We ran r2SCAN+rVV10 on RbTe2F9 in P-1 and found that its volume is 16 Å³/atom. When Mn9Al in P4/m is calculated with r2SCAN, the volume is 14 Å³/atom. When D019 MoIr3 is calculated with PBEsol, the volume is 14 Å³/atom. Measurements on it find a volume of 14.29 Å³/atom (diffraction). When Al7C3N3 in P63mc is calculated with r2SCAN, the volume is 11 Å³/atom. Experimentally, it has a volume of 10.99 Å³/atom (diffraction).